Computed values

As measured, CsGeTaS5 (P-1) has a = 7.012, b = 7.202, c = 9.267 Å (cell quoted from ICSD entry 417875, on the paper's own axes) and a density of 4.363 g/cm³ (triclinic, calculated from X-ray cell). Calculations on CsGeTaS₅ in P-1 with DFT-r2SCAN yield an a of 7.085 Å, a length of lattice vector b of 7.475 Å, a unit-cell parameter c of 9.420 Å, a theoretical density of 4.128 g cm⁻³, a mean nearest-neighbour (NN) spacing of 2.417 Å and a d_min(Ta–first shell) of 2.311 Å.
Calculations on SnCdTeSe in P4/mmm (at 3 GPa) with DFT-r2SCAN yield an a of 4.240 Å, a unit-cell parameter c of 5.841 Å, a theoretical density of 6.920 g cm⁻³, a mean nearest-neighbour (NN) spacing of 2.920 Å, a d_min(Cd–first shell) of 2.920 Å and a largest Cd–ligand distance in the first coordination shell of 2.998 Å.
Experimentally, Ba5(BO3)3F (Pnma) has a = 7.608, b = 14.83, c = 10.287 Å (orthorhombic, Sr5(BO3)3F type, Pnma setting, X-ray diffraction, on the paper's own axes). With r²SCANh, we obtain for Ba₅(BO₃)₃F in Pnma an a of 7.624 Å, a length of lattice vector b of 14.817 Å and a unit-cell parameter c of 10.289 Å.
With DFT-r2SCAN, we obtain for NiCu₃Ag₂ in P-3m1 an a of 2.691 Å, a unit-cell parameter c of 12.77 Å, a theoretical density of 9.641 g cm⁻³, a mean nearest-neighbour (NN) spacing of 2.578 Å, a d_min(Ag–first shell) of 2.691 Å and a largest Ag–ligand distance in the first coordination shell of 2.727 Å.
As measured, CaMoO4 (tetragonal, I41/a) has a density of 4.35 g/cm³ (298 K). With DFT-r2SCAN, we obtain for CaMoO4 in P4/nbm an a of 5.578 Å, a unit-cell parameter c of 4.957 Å, a theoretical density of 4.306 g cm⁻³ and a mean nearest-neighbour (NN) spacing of 1.898 Å.
As measured, CoSb2O6 (P42/mnm) has a = 4.649, c = 9.276 Å (powder, neutron diffraction). Calculations on trirutile cobalt antimonate with HSE06+D3 (remark: D3 may have made this false) yield an a of 4.632 Å and a unit-cell parameter c of 9.244 Å.
With DFT-r2SCAN, we obtain for Mg₄CuGa in I422 (at 6 GPa) an a of 6.390 Å, a unit-cell parameter c of 5.061 Å, a theoretical density of 3.704 g cm⁻³, a mean nearest-neighbour (NN) spacing of 2.649 Å, a d_min(Ga–first shell) of 2.530 Å and a largest Ga–ligand distance in the first coordination shell of 2.709 Å.
Measurements on Er2CdS4 (Fd-3m) find a = 11.1 Å (spinel). Calculations on Er2CdS4 in Fd-3m with DFT-PBE yield an a of 11.218 Å.
Calculations on WS3 in Pm-3m with DFT-r2SCAN yield an a of 4.666 Å, a theoretical density of 4.577 g cm⁻³, a mean nearest-neighbour (NN) spacing of 2.333 Å, a d_min(S–first shell) of 2.333 Å and a largest S–ligand distance in the first coordination shell of 2.333 Å.
With DFT-r2SCAN, we obtain for Sr₂Pt₆Si in C2/m an a of 9.837 Å, a length of lattice vector b of 5.691 Å, a unit-cell parameter c of 6.185 Å, a theoretical density of 13.63 g cm⁻³, a mean nearest-neighbour (NN) spacing of 2.583 Å and a β angle of the conventional unit cell of 104.8 deg.
With DFT-r2SCAN, we obtain for a titanium substitutional on bismuth (Ti_Bi) in AgBiSTe in P4/nmm (1 in 8) an a of 4.553 Å, a unit-cell parameter c of 9.773 Å, a ⟨dNN⟩ (dopant site, 4-fold coordination) of 2.471 Å and a relative variation of the volume per atom of -2.036 %.
Experimentally, InSe (rhombohedral, R3m) at ambient pressure has a = 4 Å (X-ray diffraction) and a density of 5.53 g/cm³. With r²SCAN+D3(BJ), we obtain for γ-InSe in R3m (at 4.5 GPa) an a of 3.910 Å, a unit-cell parameter c of 23.93 Å, a theoretical density of 6.093 g cm⁻³, a mean nearest-neighbour (NN) spacing of 2.600 Å, a d_min(Se–first shell) of 2.599 Å and a largest Se–ligand distance in the first coordination shell of 2.602 Å.
As measured, C4H5N3O2 (P1) has a = 3.898, b = 5.723, c = 6.267 Å (single crystal, 104.8 K, single-crystal X-ray diffraction, on the paper's own axes). With HSE06+D3, we obtain for C₄H₅N₃O₂ in P1 (-1.5% uniaxial strain along [100]) an a of 3.953 Å, a length of lattice vector b of 5.691 Å, a unit-cell parameter c of 6.150 Å, a theoretical density of 1.578 g cm⁻³, a mean nearest-neighbour (NN) spacing of 1.169 Å and a d_min(N–first shell) of 1.227 Å.
With DFT-r2SCAN, we obtain for a zinc substitutional on gallium (Zn_Ga) in Sc₄Au₂CuGa in R-3m (1 in 4) an a of 4.728 Å, a unit-cell parameter c of 23.15 Å, a ⟨dNN⟩ (dopant site, 14-fold coordination) of 3.079 Å and a relative variation of the volume per atom of -0.185 %.
When unstrained Y2O3 (Ia-3) is measured, the density is 5.01 g/cm³ (298 K). With DFT-r2SCAN, we obtain for hexagonal yttrium oxide in P-3m1 (+1.5% uniaxial strain along [1-100]) an a of 3.688 Å, a unit-cell parameter c of 5.838 Å, a theoretical density of 5.525 g cm⁻³, a mean nearest-neighbour (NN) spacing of 2.267 Å, a d_min(Y–first shell) of 2.201 Å and a largest Y–ligand distance in the first coordination shell of 2.635 Å.
When Pd2ZrSn (Fm-3m) is measured, a = 6.561 Å (cubic MnCu2Al-type full Heusler, 300 K, powder XRD). Calculations on L21 Pd₂ZrSn with HSEsol yield an a of 6.524 Å.
Calculations on ScBiO3 in P21/c with DFT-HSE06 yield an a of 6.657 Å, a length of lattice vector b of 5.577 Å, a unit-cell parameter c of 7.685 Å, a theoretical density of 7.122 g cm⁻³, a mean nearest-neighbour (NN) spacing of 2.089 Å and a β angle of the conventional unit cell of 99.23 deg.
With DFT-r2SCAN, we obtain for Mg₂Zn₃Se₄Te in Imm2 an a of 4.139 Å, a length of lattice vector b of 4.158 Å, a unit-cell parameter c of 29.44 Å, a theoretical density of 4.511 g cm⁻³, a mean nearest-neighbour (NN) spacing of 2.519 Å and a d_min(Zn–first shell) of 2.478 Å.
With DFT-r2SCAN, we obtain for TiAg₂Cu₃Al₄ in Cm an a of 12.90 Å, a length of lattice vector b of 4.183 Å, a unit-cell parameter c of 6.468 Å, a theoretical density of 6.165 g cm⁻³, a mean nearest-neighbour (NN) spacing of 2.523 Å and a β angle of the conventional unit cell of 119.8 deg.
Calculations on CdZnTe2 in P1 with DFT-r2SCAN yield an a of 4.452 Å, a length of lattice vector b of 7.362 Å and a unit-cell parameter c of 11.85 Å.
With PBE+U, we obtain for WOF4 in P-1 (remark: it relaxed far from the starting structure) an a of 5.874 Å, a length of lattice vector b of 9.314 Å, a unit-cell parameter c of 9.423 Å, a unit cell angle ∠(b, c) of 110.38 deg, an interaxial angle β of 91.45 deg and a unit cell angle ∠(a, b) of 90.81 deg.
With DFT-PBEsol, we obtain for a sulfur substitutional on phosphorus (S_P) in Ag₂PO₄ in Fddd (1 in 6) an a of 5.327 Å, a length of lattice vector b of 11.63 Å, a unit-cell parameter c of 11.86 Å, a ⟨dNN⟩ (dopant site, 4-fold coordination) of 1.492 Å and a relative variation of the volume per atom of 0.097 %.
Measurements on Ag2In2GeSe6 (Cc) find a = 12.692, b = 7.492, c = 12.644 Å (on the paper's own axes). Calculations on Ag2In2GeSe6 in Cc with r²SCAN+D4 yield an a of 12.794 Å, a length of lattice vector b of 7.535 Å, a unit-cell parameter c of 12.740 Å and an interaxial angle β of 109.59 deg.
With DFT-r2SCAN, we obtain for CsCuS₆ in P-1 an a of 7.301 Å, a length of lattice vector b of 10.864 Å, a unit-cell parameter c of 11.273 Å, a unit cell angle ∠(b, c) of 74.45 deg, an interaxial angle β of 84.77 deg and a unit cell angle ∠(a, b) of 77.93 deg.
Measurements on unstrained NbO2 (I41/a) find a density of 5.9 g/cm³ (single crystal, 293 K). Measurements on unstrained NbO2 (tetragonal, I41/a) find a = 13.71, c = 5.985 Å (superstructure cell of rutile type). Calculations on alpha-niobium dioxide in I4₁/a (+1% biaxial strain in the (001) plane) with DFT-HSE06 yield an a of 13.85 Å, a unit-cell parameter c of 5.890 Å, a theoretical density of 5.877 g cm⁻³, a mean nearest-neighbour (NN) spacing of 1.956 Å, a d_min(Nb–first shell) of 1.922 Å and a largest Nb–ligand distance in the first coordination shell of 2.164 Å.
Calculations on a mercury substitutional on gallium (Hg_Ga) (next to 8 Ga and 4 La) in LaScGa₆ in P4/mmm (1 in 24) with DFT-r2SCAN yield an a of 4.315 Å, a unit-cell parameter c of 8.484 Å, a ⟨dNN⟩ (dopant site, 12-fold coordination) of 3.188 Å and a relative variation of the volume per atom of 1.210 %.
Calculations on Ta₃Co₇FeAl in P3m1 with DFT-r2SCAN yield an a of 4.792 Å, a unit-cell parameter c of 7.700 Å, a theoretical density of 11.26 g cm⁻³ and a mean nearest-neighbour (NN) spacing of 2.477 Å.
Calculations on a phosphorus substitutional on nitrogen (P_N) (site 1 of 3) in ZrNb₃CN₃ in P3m1 (1 in 12) with DFT-r2SCAN yield an a of 3.089 Å, a unit-cell parameter c of 11.10 Å, a ⟨dNN⟩ (dopant site, 6-fold coordination) of 2.383 Å and a relative variation of the volume per atom of 3.222 %.
As measured, V3O5 (low-temperature phase, P2/c) at ambient pressure has a density of 4.72 g/cm³ (298 K, calculated from X-ray cell). Calculations on oxyvanite (trivanadium pentoxide) (at 2.5 GPa) with DFT-r2SCAN yield an a of 10.01 Å, a length of lattice vector b of 4.962 Å, a unit-cell parameter c of 6.988 Å, a theoretical density of 4.811 g cm⁻³, a mean nearest-neighbour (NN) spacing of 1.897 Å and a d_min(V–first shell) of 1.821 Å.
Calculations on Bi substituting for Ca (12-fold site) in Ca2AsH in Cmcm (1 in 16) with DFT-r2SCAN yield an a of 4.116 Å, a length of lattice vector b of 12.58 Å, a unit-cell parameter c of 6.560 Å, a ⟨dNN⟩ (dopant site, 2-fold coordination) of 3.057 Å and a relative variation of the volume per atom of 0.309 %.
Calculations on a rhenium substitutional on molybdenum (Re_Mo) (site 1 of 3) in WMo₃S₆Te₂ in P3m1 (1 in 9) with r²SCAN+rVV10 yield an a of 3.267 Å, a unit-cell parameter c of 25.77 Å, a ⟨dNN⟩ (dopant site, 6-fold coordination) of 2.392 Å and a relative variation of the volume per atom of 0.203 %.
With DFT-r2SCAN, we obtain for YPd2Al3 in P6/mmm an a of 5.361 Å, a unit-cell parameter c of 4.205 Å, a theoretical density of 6.072 g cm⁻³ and a mean nearest-neighbour (NN) spacing of 2.691 Å.